DFT results

Formula; Symmetry; System; Method; V/N [Å³ per atom]; expt.
ZrTaSi2; P21/m; -; r²SCAN; 16.3; -
BaRh₃B₂; P6/mmm, no. 191; -; r²SCAN; 14.1; -
Ta6Au3N2; C2/m; -; r²SCAN; 15.4; -
C₈H₁₇N₅O₂; P1̄, no. 2; -; r2SCAN+rVV10; 8.1; -
Ti₂MnIr₂CuGa₂; P4̄m2, no. 115; -; MACE-MPA-0 (machine-learned potential); 14.1; -
Cs₄HBr₂Cl; P2/m, no. 10; -; r2SCAN+rVV10; 42.1; -
Ta₃P₅; Cmcm, no. 63; biaxial ε_∥ = -1.5%, (010) plane; HISS+SOC; 18.0; -
L12 HfIr₃; -; -; PBEsol; 15.1; volume 15.23 Å³/atom (diffraction)